DFT results

compound & space group & expt. & functional & result \\
\hline
marinite Li$_2$Co(SO$_4$)$_2$ & - & ordered moment 3.33 μB (for Co, 1.85 K, neutron powder diffraction) & r2SCAN+U & largest spin magnetic moment in an atom-centered sphere 2.65 μB; average spin splitting within 1 eV below the valence band maximum 0.017 eV; mean spin-splitting energy over the first 1 eV of the unoccupied bands 0.005 eV; energy of the lowest competing magnetic order relative to the lowest altermagnetic order 0.4 meV per magnetic atom \\
orthorhombic MgMn$_2$B$_6$ (magnesium manganese boride) & Immm & - & r2SCAN meta-GGA & largest spin magnetic moment in an atom-centered sphere 1.92 μB \\
rhombohedral ZnMnSe$_2$ (zinc manganese selenide) & R3m & - & r2SCAN meta-GGA & largest spin magnetic moment in an atom-centered sphere 4.23 μB \\
rhombohedral intermetallic YCo$_2$Ni & R$\bar{3}$m & - & r2SCAN meta-GGA & largest spin magnetic moment in an atom-centered sphere 1.66 μB; energy of the lowest competing magnetic order relative to the lowest altermagnetic order -224 meV per magnetic atom \\